Computed values

According to DFT (r2SCAN), RuNb4Ta4 in I4/mmm has a field gradient Vzz (Ta) of 6.63 ×10²¹ V/m², a field gradient's asymmetry (Ta) of 0.52, a quadrupole coupling size (Ta) of 508 MHz, a highest NQR line (Ta) of 106 MHz, a field gradient Vzz (Nb) of 2.04 ×10²¹ V/m² and a field gradient's asymmetry (Nb) of 0.10.
According to r²SCAN+U, Li4NiV3P4O16 in Pm has a field gradient Vzz (Ni) of -0.99 ×10²¹ V/m², a field gradient's asymmetry (Ni) of 0.08, a quadrupole coupling size (Ni) of 3.88 MHz and a highest NQR line (Ni) of 1.94 MHz.
According to DFT (r2SCAN), NaAcH2F6 in C2/c has a field gradient Vzz (H) of 1.00 ×10²¹ V/m², a field gradient's asymmetry (H) of 0.09, a quadrupole coupling size (H) of 0.069 MHz and a highest NQR line (H) of 0.054 MHz.
According to DFT (r2SCAN), InHf2N in P63/mmc has a field gradient Vzz (Hf) of 8.85 ×10²¹ V/m², a field gradient's asymmetry (Hf) of 0.00, a quadrupole coupling size (Hf) of 721 MHz, a highest NQR line (Hf) of 155 MHz, a field gradient Vzz (In) of -21.8 ×10²¹ V/m² and a field gradient's asymmetry (In) of 0.00.
According to r²SCAN+rVV10, PuAg2K2Se4 in C2/m has a field gradient Vzz (K) of -0.57 ×10²¹ V/m², a field gradient's asymmetry (K) of 0.07, a quadrupole coupling size (K) of 0.836 MHz, a highest NQR line (K) of 0.419 MHz, a field gradient Vzz (Ag) of 0.70 ×10²¹ V/m² and a field gradient's asymmetry (Ag) of 0.77.
According to DFT (r2SCAN), Mg2SiO4 in Fd-3m has a field gradient Vzz (Mg) of 1.35 ×10²¹ V/m², a field gradient's asymmetry (Mg) of 0.00, a quadrupole coupling size (Mg) of 6.47 MHz, a highest NQR line (Mg) of 1.94 MHz, a field gradient Vzz (Si) of 0.00 ×10²¹ V/m² and a field gradient Vzz (O) of 8.36 ×10²¹ V/m². In the lab, Mg2SiO4 (Pnma) shows a quadrupole coupling of 4.996 MHz (for Mg, for ²⁵Mg, the larger of two sites' couplings, by nuclear magnetic resonance, on a single crystal).
According to r²SCAN+U, Ni2CoP2O8 in P21 has a field gradient Vzz (Co) of -9.35 ×10²¹ V/m², a field gradient's asymmetry (Co) of 0.29, a quadrupole coupling size (Co) of 95.0 MHz and a highest NQR line (Co) of 20.2 MHz.
According to r²SCAN+rVV10, CuAs7PS7Br in P21/c has a field gradient Vzz (Cu) of 1.39 ×10²¹ V/m², a field gradient's asymmetry (Cu) of 0.60, a quadrupole coupling size (Cu) of 7.39 MHz, a highest NQR line (Cu) of 3.91 MHz, a field gradient Vzz (P) of -10.8 ×10²¹ V/m² and a field gradient's asymmetry (P) of 0.02.
According to r²SCAN+rVV10, C6H8I4N4Pb in C2/c has a field gradient Vzz (Pb) of 3.56 ×10²¹ V/m² and a field gradient's asymmetry (Pb) of 0.38.
According to r²SCAN+rVV10, Cu2FrICl2 in P21/m has a field gradient Vzz (I) of 21.8 ×10²¹ V/m², a field gradient's asymmetry (I) of 0.83, a quadrupole coupling size (I) of 363 MHz and a highest NQR line (I) of 98.7 MHz.
At the r²SCAN+rVV10 level, HfNa2Te2S in C2/m shows a field gradient Vzz (S) of 0.63 ×10²¹ V/m², a field gradient's asymmetry (S) of 0.61, a quadrupole coupling size (S) of 1.05 MHz and a highest NQR line (S) of 0.558 MHz.
At the r²SCAN+rVV10 level, HgLaFrS3 in Cmcm shows a field gradient Vzz (Fr) of 11.8 ×10²¹ V/m², a field gradient Vzz (La) of -4.26 ×10²¹ V/m², a field gradient's asymmetry (La) of 0.70, a quadrupole coupling size (La) of 21.2 MHz and a highest NQR line (La) of 4.31 MHz.
At the DFT (r2SCAN) level, Cd2SrBaO2S2 in P3m1 shows a field gradient Vzz (Ba) of 12.2 ×10²¹ V/m², a field gradient's asymmetry (Ba) of 0.00, a quadrupole coupling size (Ba) of 69.5 MHz, a highest NQR line (Ba) of 34.8 MHz, a field gradient Vzz (Sr) of 10.8 ×10²¹ V/m² and a field gradient's asymmetry (Sr) of 0.00.
At the r²SCAN+rVV10 level, YPS4 in P-1 shows a field gradient Vzz (Y) of 3.64 ×10²¹ V/m², a field gradient's asymmetry (Y) of 0.87, a field gradient Vzz (P) of -2.03 ×10²¹ V/m² and a field gradient's asymmetry (P) of 0.30.
According to DFT (r2SCAN), Au4Zr in I4/m has a field gradient Vzz (Zr) of -2.97 ×10²¹ V/m², a field gradient's asymmetry (Zr) of 0.00, a quadrupole coupling size (Zr) of 12.6 MHz and a highest NQR line (Zr) of 3.79 MHz.
At the DFT (r2SCAN) level, AlZn3Sr4 in Pmm2 shows a field gradient Vzz (Al) of 1.86 ×10²¹ V/m², a field gradient's asymmetry (Al) of 0.92, a quadrupole coupling size (Al) of 6.60 MHz and a highest NQR line (Al) of 1.77 MHz.
According to DFT (r2SCAN), Ni6TiGe in P4/mmm has a field gradient Vzz (Ti) of -1.77 ×10²¹ V/m², a field gradient's asymmetry (Ti) of 0.00, a quadrupole coupling size (Ti) of 10.6 MHz, a highest NQR line (Ti) of 2.27 MHz, a field gradient Vzz (Ge) of -1.44 ×10²¹ V/m² and a field gradient's asymmetry (Ge) of 0.00.
At the r²SCAN+rVV10 level, LiH2Cl in Amm2 shows a field gradient Vzz (Li) of 0.21 ×10²¹ V/m², a field gradient's asymmetry (Li) of 0.08, a quadrupole coupling size (Li) of 0.206 MHz, a highest NQR line (Li) of 0.103 MHz, a field gradient Vzz (H) of 3.12 ×10²¹ V/m² and a field gradient's asymmetry (H) of 0.05.
At the DFT (r2SCAN) level, Zn7Cu5Sc in Imm2 shows a field gradient Vzz (Sc) of 0.80 ×10²¹ V/m², a field gradient's asymmetry (Sc) of 0.11, a quadrupole coupling size (Sc) of 4.26 MHz and a highest NQR line (Sc) of 0.912 MHz.
According to DFT (r2SCAN), NaLiHSiB3O8 in P21/c has a field gradient Vzz (Na) of -1.57 ×10²¹ V/m², a field gradient's asymmetry (Na) of 0.50, a quadrupole coupling size (Na) of 3.95 MHz, a highest NQR line (Na) of 2.06 MHz, a field gradient Vzz (Li) of -0.063 ×10²¹ V/m² and a field gradient's asymmetry (Li) of 0.77.
At the r²SCAN+U level, NiSO4 in Cmcm shows a field gradient Vzz (Ni) of -3.75 ×10²¹ V/m², a field gradient's asymmetry (Ni) of 0.10, a quadrupole coupling size (Ni) of 14.7 MHz, a highest NQR line (Ni) of 7.35 MHz, a field gradient Vzz (S) of 1.07 ×10²¹ V/m² and a field gradient's asymmetry (S) of 0.84.
According to DFT (r2SCAN), Y4N2S in C2/m has a field gradient Vzz (N) of 0.28 ×10²¹ V/m², a field gradient's asymmetry (N) of 0.55, a quadrupole coupling size (N) of 0.137 MHz, a highest NQR line (N) of 0.122 MHz, a field gradient Vzz (S) of -1.94 ×10²¹ V/m² and a field gradient's asymmetry (S) of 0.68.
According to DFT (r2SCAN), Zn2Se3O8 in C2/c has a field gradient Vzz (Zn) of -2.02 ×10²¹ V/m², a field gradient's asymmetry (Zn) of 0.82, a quadrupole coupling size (Zn) of 5.97 MHz and a highest NQR line (Zn) of 1.63 MHz.
At the DFT (r2SCAN) level, Nb2Sc4N3S3 in C2/c shows a field gradient Vzz (Nb) of 2.17 ×10²¹ V/m², a field gradient's asymmetry (Nb) of 0.48, a quadrupole coupling size (Nb) of 16.8 MHz and a highest NQR line (Nb) of 2.75 MHz.